LaIrAsO [P4/nmm, #129]
functional: DFT (PBEsol)
ρ(300 K): 59.0 μΩ·cm

ThSn$_{2}$O$_{6}$ [C2/m, #12]
functional: r2SCAN meta-GGA
E$_{f}$: -2.56 eV/atom

V$_{7}$Zn [R$\bar{3}$m, #166]
functional: r2SCAN meta-GGA
zz component of the Zn electric-field-gradient tensor in its principal axis system: 1.85 ×10²¹ V/m²
EFG asymmetry (Zn): 0.00
unsigned quadrupole coupling constant (QCC) of Zn: 5.46 MHz
highest NQR transition frequency for Zn: 1.64 MHz

Co$_{2}$Ni$_{4}$Ga$_{2}$C [P4/mmm, #123]
functional: r2SCAN meta-GGA
volume: 10.6 Å^3/atom

Na5Fe3F14 [P21/c]
functional: r²SCAN+U
modulus of rigidity: 25.7 GPa
Young modulus: 64.3 GPa
ν: 0.25
crystal density: 3.27 g cm⁻³
K: 42.8 GPa
elastic anisotropy index Aᵁ: 0.39
measured: Na5Fe3F14 (high-temperature phase): density = 3260 kg/m³, or 3.26 g/cm³

Pa$_{2}$MoSi$_{2}$ [P4/mbm, #127]
functional: r2SCAN meta-GGA
DOS(E$_{F}$): 0.89 per eV per atom

WMoCr$_{2}$C$_{2}$ [Pm, #6]
functional: HSE06 hybrid DFT
lowest zone-center optical phonon frequency (negative if imaginary): 150.1 cm-1

LaAu$_{2}$Al$_{4}$Ge [P4/nmm, #129]
functional: r2SCAN meta-GGA
remark: metallic, and in good metals electrons carry most of the heat
B/G ratio: 1.86
longitudinal speed of sound: 4.89 km s⁻¹
v$_{t}$: 2.74 km s⁻¹
average sound speed v$_{avg}$: 3.05 km s⁻¹
θ$_{D}$: 337 K
κ$_{L}$,min: 0.80 W/m·K

ordered Ga$_{0.875}$Al$_{0.125}$Sb [F$\bar{4}$3m, #216], $\mathrm{Sb_{i}}$
functional: r²SCAN+rVV10 with HSE06 band edges
PL FWHM (300 K, hole capture, initial charge -1): 0.18 eV

RbDy2Cl7 [Pnma], at 300 K
functional: r²SCAN+rVV10
median mean free path of heat carriers: 7.0 nm
median group velocity of heat-carrying phonons: 1.7 km s⁻¹
median τ of heat-carrying phonons: 4.1 ps

Y$_{3}$Au$_{4}$Ge$_{4}$ [Immm, #71]
functional: r2SCAN meta-GGA
D(E$_{F}$) with spin-orbit interaction: 0.21 per eV per atom

KDyTe₂ [R3̄m, rhombohedral]
functional: PBEsol+U
net spin moment: 1.25 μB/atom

hexagonal gadolinium oxysulfide [P$\bar{3}$m1, #164]
functional: HSE06 hybrid DFT
calculated E$_{g}$: 3.84 eV
measured: optical gap = 4.6 eV (roughly, at an unstated temperature)

aluminum monoselenide [R3m, #160]
functional: diffusion Monte Carlo on cohesion (with LDA's fixed nodes)
DMC atomization energy per atom: 3.92 eV/atom

C$_{4}$H$_{14}$Br$_{4}$N$_{2}$Pb [P$\bar{1}$, #2]
functional: r²SCAN+rVV10
avg. Bader vol. (N): 13.2 Å^3
avg. Bader vol. (H): 4.9 Å^3
avg. Bader vol. (Pb): 25.0 Å^3
avg. Bader vol. (C): 8.2 Å^3
avg. Bader vol. (Br): 41.2 Å^3

B$_{2}$S [P$\bar{3}$m1, #164]
functional: r2SCAN meta-GGA
calculated E$_{g}$: 0.00 eV